First-principles data

zinc-blende Ge0.5Si0.5 (space group F-43m), Cd_{Ge} by r²SCAN with HSE06 band edges -> transition level ε(0/-) measured from the VBM 0.37 eV, transition level ε(0/-) measured down from the CBM 0.73 eV, transition level ε(-/2-) measured from the VBM 0.85 eV, transition level ε(-/2-) measured down from the CBM 0.25 eV
C14 Laves phase ZrRe2 by DFT-r2SCAN -> ħω_p (intraband, unscreened) 4.14 eV, smallest principal value of unscreened ħω_p 4.02 eV, plasmonic FOM (−Re ε/Im ε) at 633 nm 0.14, solar absorptivity of the opaque material 38 %, fraction of daylight transmitted by a 10-nm-thick film 15 %, absorptive part ε2 of the interband dielectric function averaged from 800 to 2500 nm 44
TaMn3 (space group P3m1), neutral Mn vacancy (site 2 of 5), 36-atom cell, Ta-rich by DFT-PBEsol (remark: not the ground state) -> formation energy E_f 2.55 eV
HgGa4Sb4Te (space group R3m), C_{Sb}, site 3a at 0 0 0.85 by DD-RSH-CAM -> transition level ε(0/-) measured from the VBM 0.02 eV, transition level ε(0/-) measured down from the CBM 0.66 eV
Ti2VB4 (space group Immm) by DFT-r2SCAN -> ħω_p (intraband, unscreened) 3.75 eV, smallest principal value of unscreened ħω_p 3.12 eV, lowest bulk plasmon energy 22.43 eV, solar absorptivity of the opaque material 45 %, fraction of daylight transmitted by a 10-nm-thick film 25 %, hyperbolic spectral bandwidth Δ(ħω) 0.00 eV
Y2CuAl (space group P4/mmm) by DFT-r2SCAN -> avg. Bader vol. (Y) 17.2 Å^3, avg. Bader vol. (Cu) 24.9 Å^3, avg. Bader vol. (Al) 29.8 Å^3
BiMg2Se3F (space group P-1) by r²SCAN+rVV10 -> V/N 21.5 A^3/atom
VTe4O12 (space group P1) by DFT-r2SCAN -> mean atoms-in-molecules (AIM) charge on V 2.16 e, mean atoms-in-molecules (AIM) charge on Te 2.97 e, mean atoms-in-molecules (AIM) charge on O -1.17 e
gamma-In2Se3 (space group P6_1) by r²SCAN with spin–orbit coupling -> Seebeck coefficient S of the undoped material at 900 K -767 μV/K
ordered Hf0.75Ti0.25S1.25Se0.75 (space group Cm) by HSE06+D3(BJ) -> calculated smallest direct gap 1.232 eV, hole effective mass mh* harmonically averaged over directions 0.332 m_0
Sr3Mn4Ge4 (space group I-43m) by DFT-r2SCAN -> avg. Bader vol. (Sr) 20.4 Å^3, avg. Bader vol. (Mn) 15.4 Å^3, avg. Bader vol. (Ge) 31.5 Å^3
KCON5 (space group P2_1/c) by r²SCAN shifted to the HSE06 gap -> calculated E_onset − Eg 0.00 eV, direct absorption edge (α = 10 μm⁻¹) 2.42 eV, optical absorption coefficient for vertical transitions at a wavelength of 589 nm 0.00 per μm, ideal solar conversion efficiency of a 0.5 micron thick PV cell without phonon-assisted absorption 13.4 %
C8H10FN3O5 (space group P2_1) by r²SCAN+rVV10 shifted to the HSE06 gap -> direct absorption edge (α = 1 μm⁻¹) 4.57 eV, calculated E_onset − Eg 0.01 eV, direct absorption edge (α = 10 μm⁻¹) 4.70 eV, optical absorption coefficient for vertical transitions at a wavelength of 589 nm 0.00 per μm, ideal solar conversion efficiency of a 0.5 micron thick PV cell without phonon-assisted absorption 0.0 %
ZrSe3 (space group P21/m) by BEEF-vdW -> calculated energy band gap 0.58 eV [experiment: optical gap 1.1 eV (for indirect transitions, at room temperature, from a Tauc plot of absorption, on a single crystal)]
Y2ZnSe4 spinel by r²SCAN+rVV10 -> principal component of the electric field gradient at the yttrium site 2.14 ×10²¹ V/m², yttrium electric field gradient (EFG) asymmetry parameter 0.00, principal component of the electric field gradient at the zinc site 0.00 ×10²¹ V/m², principal component of the electric field gradient at the selenium site 14.8 ×10²¹ V/m², selenium electric field gradient (EFG) asymmetry parameter 0.00
AgGaGeS4 (space group P1) by DFT-r2SCAN -> r2SCAN Eg w/o SOC 1.90 eV [experiment: AgGaGeS4 (Fdd2): band gap 2.8 eV]
YRhAl4 (space group Cmcm) by DFT-r2SCAN -> density of states at the Fermi energy 0.28 per eV per atom
AuGeSi (space group Amm2) by DFT-r2SCAN -> σ_abs/V for a small spherical nanoparticle in water at λ = 400–700 nm 8.0 μm²/μm³, σ_abs/V for a small spherical nanoparticle in water at λ = 700–1350 nm 4.6 μm²/μm³
brucite Mg(OH)2 (space group P-3m1), free carriers (electrons) by r²SCAN with spin–orbit coupling -> S (300 K, doping 1e+18 cm⁻³) -392 μV/K, S (300 K, doping 1e+19 cm⁻³) -203 μV/K, S (300 K, doping 1e+20 cm⁻³) -63 μV/K
ordered ZrTaSi0.25Ge0.75 (space group Pm) by DFT-HSE06 -> calculated energy band gap 0.00 eV
Rb2BaPu2O7 (space group I4/mmm) by DFT-r2SCAN -> ΔHf -2.83 eV per atom
ZnSnAsP (space group Cc) by DFT-r2SCAN -> bulk elastic modulus 68 GPa
YInTe2 (space group R3m) by r²SCAN+rVV10 shifted to the HSE06 gap -> calculated E_onset − Eg 1.76 eV, direct absorption edge (α = 10 μm⁻¹) 2.16 eV, optical absorption coefficient for vertical transitions at a wavelength of 589 nm 2.9 per μm, ideal solar conversion efficiency of a 0.5 micron thick PV cell without phonon-assisted absorption 0.9 %
CaIr2Ga9 (space group P6/mmm) by DFT-r2SCAN -> Ca-3d N(EF) per eV per Ca atom 0.16, Ir-5d N(EF) per eV per Ir atom 0.13, Ga-4s N(EF) per eV per Ga atom 0.021, Ga-4p N(EF) per eV per Ga atom 0.12
BaAu3Al4 (space group P4/mmm) by DFT-r2SCAN -> imaginary part of the interband dielectric function at 0.5 eV 52, imaginary part of the interband dielectric function at 0.75 eV 43, imaginary part of the interband dielectric function at 1 eV 34, imaginary part of the interband dielectric function at 1.25 eV 23, imaginary part of the interband dielectric function at 1.5 eV 17, imaginary part of the interband dielectric function at 2 eV 9.4
Zr2Ni3P3 (space group Pnma) by DFT-PBEsol -> λ 0.35, relative contribution of the three lowest phonon branches to λ 5 %, Tc 0.13 K, superconducting critical temperature Tc (anisotropic calculation) 0.16 K, superconducting transition temperature from the McMillan formula 0.15 K, Allen–Dynes Tc 0.15 K
AgNO3 (space group R3c) by DFT-HSE06 -> calculated energy band gap 3.58 eV
Ir2PdGa3 (space group P4/mmm), +3% shear strain between [100] and [001] by DFT-r2SCAN -> lowest zone-center optical phonon frequency (negative if imaginary) 43.50 1/cm
Cs2EuMgSb2 (space group P-4m2) by r²SCAN+rVV10 -> V/N 40.4 A^3/atom
BaTiO3(110) [P4mm] covered by Cr3C(010) [Pnma] by r²SCAN+rVV10 -> shortest distance across the interface 1.81 angstrom, potential step due to the interface dipole 1.06 eV
CaBi2ScO6 (space group R3) by DFT-r2SCAN -> CBM effective mass 1.10 m_0
ordered Ba0.5Sr1.5Si (space group Pmc2_1) by DFT-r2SCAN -> electron effective mass mn* (density of states) 0.28 m_0, Nc at 300 K 3.7e+18 cm⁻³, energy offset of the second conduction band from the first 0.67 eV, hole effective mass mp* 0.33 m_0, density of states effective mass of holes 0.62 m_0, NV (300 K) 1.2e+19 cm⁻³